| Formula | Symmetry | Case | Theory | Remark | Result | observed |
|---|---|---|---|---|---|---|
| SrCoN | P4_2/mmc | - | r²SCAN | - | ⟨q_Bader⟩(Sr) 1.40 e; ⟨q_Bader⟩(Co) 0.17 e; ⟨q_Bader⟩(N) -1.57 e | - |
| Mo2NiAl3 | R-3m | - | r2SCAN+rVV10 | - | N(E) within ~0.2 eV of E_F 0.466 states/eV per atom | - |
| C4H20Cl6Ir2O6 | P-1 | -1.5% uniaxial strain parallel to [100] | PET-OMat-S+D3(BJ) (machine-learned potential) | - | atomic volume 10.9 Å3/atom | - |
| Lu2YC | Immm | - | r2SCAN+D4 | - | atomic volume 23.7 Å3/atom | - |
| Mo3Ru5 | P-6m2 | - | BEEF-vdW | - | N(E) within ~0.2 eV of E_F 0.943 states/eV per atom | - |
| WMoAl2N4 | P3m1 | (11-20) surface, 4.5 Å film | HSE06 | - | calculated E_g (direct) 0.598 eV | - |
| chalcopyrite beryllium silicon nitride | - | (100) plane strained biaxially by -1.5% | r²SCAN | - | atomic volume 8.2 Å3/atom | unstrained BeSiN2 (Pna21): volume = 8.36 Å³/atom (diffraction) |
| matlockite-type barium chlorofluoride | P4/nmm | (100) face, a half-occupied layer of BaClF termination above BaClF, from the bulk band edges | HSE06 | - | surface EA 0.41 eV | - |
| Al5Sn | Cmmm | - | r2SCAN+D3(BJ) | - | ΔE_f 0.15 eV/atom | - |
| YGa3Si | C2/m | - | r²SCAN | - | 46 component of the elastic stiffness tensor in Voigt notation 2.9 GPa | - |
| strontium magnesium tungstate | I4/m | neodymium atom occupying a strontium lattice site | r2SCAN with HSE06 band edges | further charges may be stable | emission FWHM at 300 K for hole capture in charge state 0 0.67 eV | - |
| C10H18CoN2O8 | P2_1/c | - | HSE06 | - | calculated band gap E_g 4.00 eV | - |